DFT results

r2SCAN+U gives Cu2NiO2 (space group C2/c, No. 15) a heat of formation of -0.66 eV/atom.

r2SCAN with HSE06 band edges gives Cl on O's site in CaMg(AsO4)F (space group C2/c) (site 8f at 0.18 0.44 0.92) a zero-phonon transition energy for hole capture by the q = -1 defect of 3.94 eV, an E_rel (h⁺ capture at q = -1) of 1.39 eV, an average phonon energy for hole capture in charge state -1 of 64 meV, a classical barrier for nonradiative hole capture in charge state -1 of 1.18 eV and a PL band maximum ħω_max for radiative capture of a VBM hole in charge state -1 of 2.55 eV.

r2SCAN+rVV10 predicts that C14H16CoN6O4S2 (space group P-1) has a computed smallest direct gap of 1.67 eV.

r2SCAN+rVV10 predicts that Na4Y3UTe8 (space group R-3m, No. 166) has a U-projected spin moment magnitude from a calculation with spin-orbit coupling of 2.65 Bohr magnetons.

HSE06 gives a random solid solution of Hf0.625Ti0.375O2 (space group P21/c, No. 14) a computed band-gap energy of 4.28 eV.

r2SCAN predicts that Nb3Mn8Ru (space group P3m1, No. 156) has a largest sphere-integrated spin magnetisation of 3.05 Bohr magnetons.

PBE gives Ba3InS4Cl (space group I4/mcm) a lattice constant c of 14.547 angstrom. Measurements on it find a = 8.361, c = 14.381 Å (296 K, diffraction).

r2SCAN predicts that the (111) surface of Mg2RhPt (space group Fm-3m, No. 225) (outermost layer a half layer of Rh, subsurface Mg) has a work function Φ of 4.11 eV.

r2SCAN gives Na4GeO4 (sodium orthogermanate) (space group P-1, No. 2) an elastic stiffness C11 of 110 GPa, an elastic stiffness C12 of 35.3 GPa, an elastic stiffness C13 of 42.2 GPa, an elastic stiffness C22 of 110 GPa, an elastic stiffness C23 of 37.0 GPa and an elastic stiffness C33 of 100 GPa.

r2SCAN predicts that MgPd2PtO6 (space group Cmmm, No. 65) has an average phonon frequency of 394 cm-1, a Debye temperature from the first moment of the phonon density of states of 756 K, a largest frequency gap in the phonon band structure of 0 cm-1, a ZPVE of 73.3 meV per atom and a cv at 298 K of 0.344 J g⁻¹ K⁻¹.

G0W0@r2SCAN predicts that Ca3WN3 (space group Cmcm, No. 63) (start: r²SCAN) has a G0W0 electron lifetime at 2 eV of 1.7 fs, an inelastic mean free path (IMFP) of 2 eV electrons from G₀W₀ of 0.6 nm and an inelastic mean free path (IMFP) of 5 eV electrons from G₀W₀ of 0.3 nm.

r2SCAN predicts that BaAlF6 (space group Fm-3m) has a volume per atom of 21.2 Å³/atom.

r2SCAN gives Y2Ni3IrGe4 (space group P-4m2, No. 115) a heat of formation of -0.75 eV/atom.

r2SCAN predicts that YNiPdGe2 (space group I-4m2, No. 119) (remark: metallic, and in good metals electrons carry most of the heat) has a K/G of 2.80, a longitudinal sound velocity of 4.89 km s⁻¹, a transverse elastic wave velocity vt of 2.40 km s⁻¹, an average speed of sound of 2.70 km s⁻¹, a Debye temp. of 312 K and a minimum lattice thermal conductivity κ_min of 0.81 W m-1 K-1.

r2SCAN+U shifted to the HSE06 gap gives CoFe(PO4)F (space group Cc) a refractive index at 589 nm for light polarized at 11° to a of 1.72, a refractive index nb at 589 nm of 1.73 and a principal refractive index at 589 nm (axis inclined 18° to c) of 1.74.

PBEsol gives PtNiAl2 (space group I-4m2, No. 119) a volume per atom of 13.1 Å³/atom.